Computed values

We ran r²SCAN on the potassium technetium selenide K2Tc3Se6 (C2/c) and found that its volume is 24.6 Å³ per atom.
When delafossite AgScO2 (R-3m) is calculated with r²SCAN, the electronic permittivity is 5.38, the lowest optical vibration at Γ is 93 cm⁻¹ and the highest vibration at Γ, with the longitudinal shift is 689 cm⁻¹.
When Cs2AgHgCl6 (P42/mnm) is calculated with r2SCAN+rVV10, the formation energy is -1.45 eV per atom.
We ran r2SCAN+U on the strontium manganese oxide Sr2MnO4 (I4/mmm) and found that its density is 5.45 g/cm³.
When B2 MgAg (Pm-3m) is calculated with GGA-PBEsol, the phonon-limited resistivity at 300 K is 3.8 μΩ cm. When it is measured, the resistivity is 4.873 μΩ cm.
We ran isotropic Eliashberg theory in PBEsol on the lanthanum technetium gallium boride LaTc2Ga2B (P4/mmm) and found that its superconducting temperature by isotropic Eliashberg theory is 0.0 K.
When hexagonal niobium diboride is calculated with r²SCAN, the resistivity from phonons at 300 K (in the basal plane) is 9.843 μΩ cm, the resistivity from phonons at 300 K (along c) is 9.856 μΩ cm, the electron-phonon coupling constant λ is 0.801 and the electrons' mean free path at 300 K is 6.681 nm. In experiments on it, the resistivity is 32 μΩ cm (hexagonal), the resistivity is 12 μΩ cm (293 K) and the electron–phonon coupling constant is 0.36 (polycrystal, by McMillan's formula, McMillan formula from calorimetric Tc and Debye temperature).
When Sr2VReO6 (Fm-3m) is calculated with r²SCAN, the density is 7.04 g/cm³, the energy above competing phases is 51 meV/atom, the cohesive energy is 5.98 eV/atom and the states at Fermi level is 0.24 per eV per atom.
We ran r²SCAN on ordered TiSb0.5P0.5 (P6_3/mmc) and found that its width of the hyperbolic range of photon energy is 0.00 eV, its chroma C* is 7, its lightness L* is 72, its redness a* is 4, its yellowness b* is -6 and its least plasma energy over polarisations is 2.31 eV.
We ran GGA-PBEsol on GaCuS2 (P3m1) (remark: without LO-TO splitting) and found that its highest zone-center phonon is 385 cm⁻¹. In the lab, GaCuS2 (chalcopyrite, I-42d) shows a highest zone-centre phonon of 372 cm⁻¹ (Raman spectroscopy).
We ran r2SCAN+D4, averaged at 300 K on LuSI (Pmmn) and found that its mean hole mass is 0.59 mₑ.
When the lithium beryllium aluminum fluoride LiBeAlF6 (P1) is calculated with r²SCAN, the calculated band gap is 8.20 eV.
When the manganese niobium oxide MnNbO4 (I4_1md) (transition: Curie) is calculated with LDA force theorem, the Curie-Weiss temperature by the force theorem is -280 K. In the lab, MnNbO4 (rutile, P42/mnm) shows a Curie-Weiss temperature of -60 K (fit 78 to 295 K, magnetic susceptibility).
We ran r²SCAN on TiAu2 intermetallic (I4/mmm) and found that its formation energy is -0.48 eV per atom.
When the potassium lead oxide K2Pb2O3 (I2_13) is calculated with r²SCAN, the density is 5.95 g/cm³, the energy above competing phases is -55 meV/atom and the cohesive energy is 3.69 eV/atom. Measurements on it find a density of 5.98 g/cm³ (cubic).
When Ba2P7I (P2_1/m) is calculated with r2SCAN+rVV10, the formation energy is -0.88 eV per atom.
We ran r2SCAN+rVV10 on As2TeS2 (P2_1/c) and found that its static dielectric constant is 11.9.
When U2CoOs intermetallic (C2) is calculated with r²SCAN, the density is 17.93 g/cm³, the cohesive energy is 6.05 eV/atom and the states at Fermi level is 0.92 per eV per atom.
We ran GGA-PBE on Cu3Sn intermetallic (Fm-3m) (on the lattice of Cu3Al) and found that its density of states within about 0.2 eV of the Fermi level is 0.191 states/eV per atom and its mean Fermi velocity is 13.14 10⁵ m/s.
We ran GGA-PBEsol on ordered Mg0.5Cd0.5Te (P3m1) and found that its lowest optical phonon at the zone centre (negative if imaginary) is 31.38 cm⁻¹, its mean lattice thermal conductivity at 300 K is 4.593 W/(m K), its lattice thermal conductivity across the c axis at 300 K is 4.720 W/(m K), its lattice thermal conductivity along the c axis at 300 K is 4.339 W/(m K) and its mean lattice thermal conductivity at 300 K with a single isotope of each element is 4.677 W/(m K).
When Sr2FeTeO6 (P2_1/c) is calculated with r2SCAN+U, the formation energy is -2.29 eV per atom.
When rhombohedral perovskite cesium tribromogermanate is calculated with vdW-DF-cx, the magnetic moment is 0.00 μB per atom.
When the silver titanium chloride AgTiCl6 (P2_1) is calculated with r2SCAN+U, the formation energy is -1.23 eV per atom.
We ran r²SCAN on dimagnesium silicide (P-62m) and found that its density is 2.18 g/cm³, its energy above competing phases is 96 meV/atom, its cohesive energy is 2.80 eV/atom and its states at Fermi level is 0.16 per eV per atom. When Mg2Si (fluorite, Fm-3m) is measured, the density is 1.95 g/cm³ (calculated from lattice constant).